Calculated properties

| crystal | symmetry | method | average volume per atom [Å³/atom] | lab value |
|---|---|---|---|---|
| La2MgAlO6 | R-3 | r2SCAN | 11.6 | - |
| PbSe | R3m | N12 | 35.4 | PbSe (Fm-3m): volume 28.71 Å³/atom (diffraction) |
| Sr2Au4Ge3Bi | P-4m2 | r2SCAN | 23.2 | - |
| Ir₂La₃Y | #12 | r2SCAN | 31.3 | - |